First-principles data

## hexagonal Laves phase Os2Tb
DFT-r2SCAN results
remark: 4f levels left out
energy above hull: 0.0 meV/atom
states at Fermi level: 0.99 per eV per atom
unenhanced Sommerfeld coefficient: 6.99 mJ/(mol K²)
density: 16.68 g/cm³
formation energy with spin-orbit coupling: -0.385 eV/atom

## CaCuGa (C2/m)
DFT-r2SCAN results
energy above hull: 23 meV/atom
cohesive energy: 3.30 eV/atom
states at Fermi level: 0.43 per eV per atom
unenhanced Sommerfeld coefficient: 3.03 mJ/(mol K²)
density: 4.91 g/cm³

## In12La4Pt (Im-3m)
DFT-r2SCAN results
energy above hull: 3 meV/atom
cohesive energy: 3.60 eV/atom
states at Fermi level: 0.24 per eV per atom
unenhanced Sommerfeld coefficient: 9.5 mJ/(mol K²)
density: 8.01 g/cm³
formation energy with spin-orbit coupling: -0.649 eV/atom

## HfMg4 (I4/mmm)
DFT-r2SCAN results
energy above hull: 56 meV/atom
cohesive energy: 2.59 eV/atom
states at Fermi level: 0.47 per eV per atom
unenhanced Sommerfeld coefficient: 5.55 mJ/(mol K²)
density: 4.17 g/cm³
formation energy with spin-orbit coupling: 0.054 eV/atom

## NiPt (Pmmm)
DFT-r2SCAN results
energy above hull: 63 meV/atom
cohesive energy: 5.24 eV/atom
states at Fermi level: 1.09 per eV per atom
unenhanced Sommerfeld coefficient: 5.16 mJ/(mol K²)
density: 15.94 g/cm³
formation energy with spin-orbit coupling: -0.063 eV/atom
expt.: NiPt (P4/mmm): formation enthalpy -19 kJ/mol (298 K, calorimetry); Pt0.5Ni0.5 (alloy, disordered fcc, Fm-3m): Sommerfeld coefficient 12.81 mJ/(mol K²) (polycrystal, disordered, low-temperature specific heat)

## La3RhPd2In3 (P-62m)
DFT-r2SCAN results
energy above hull: 5 meV/atom
cohesive energy: 4.49 eV/atom
states at Fermi level: 0.69 per eV per atom
unenhanced Sommerfeld coefficient: 14.58 mJ/(mol K²)
density: 8.30 g/cm³

## Ge6La11Pd4 (C2/m)
DFT-r2SCAN results
energy above hull: 42 meV/atom
cohesive energy: 4.84 eV/atom
states at Fermi level: 0.54 per eV per atom
unenhanced Sommerfeld coefficient: 26.7 mJ/(mol K²)
density: 6.81 g/cm³

## IrRh5Ta6 (Immm)
DFT-r2SCAN results
energy above hull: 54 meV/atom
cohesive energy: 7.37 eV/atom
states at Fermi level: 0.69 per eV per atom
unenhanced Sommerfeld coefficient: 19.6 mJ/(mol K²)
density: 15.85 g/cm³
formation energy with spin-orbit coupling: -0.535 eV/atom

## Pt2Sn7Sr3 (Cmmm)
DFT-r2SCAN results
energy above hull: 43 meV/atom
cohesive energy: 3.94 eV/atom
states at Fermi level: 0.48 per eV per atom
unenhanced Sommerfeld coefficient: 13.4 mJ/(mol K²)
density: 7.61 g/cm³
formation energy with spin-orbit coupling: -0.638 eV/atom

## AlTiV6 (Amm2)
DFT-r2SCAN results
energy above hull: 11 meV/atom
cohesive energy: 4.67 eV/atom
states at Fermi level: 0.73 per eV per atom
unenhanced Sommerfeld coefficient: 13.84 mJ/(mol K²)
density: 5.43 g/cm³

## CaInSb (Cmcm)
r2SCAN+rVV10 results
energy above hull: 0.0 meV/atom
cohesive energy: 3.34 eV/atom
states at Fermi level: 0.06 per eV per atom
unenhanced Sommerfeld coefficient: 0.45 mJ/(mol K²)
density: 4.99 g/cm³
formation energy with spin-orbit coupling: -0.793 eV/atom

## Co3Ni (C2/m)
DFT-r2SCAN results
energy above hull: 41 meV/atom
cohesive energy: 4.69 eV/atom
states at Fermi level: 1.04 per eV per atom
unenhanced Sommerfeld coefficient: 9.76 mJ/(mol K²)
density: 9.15 g/cm³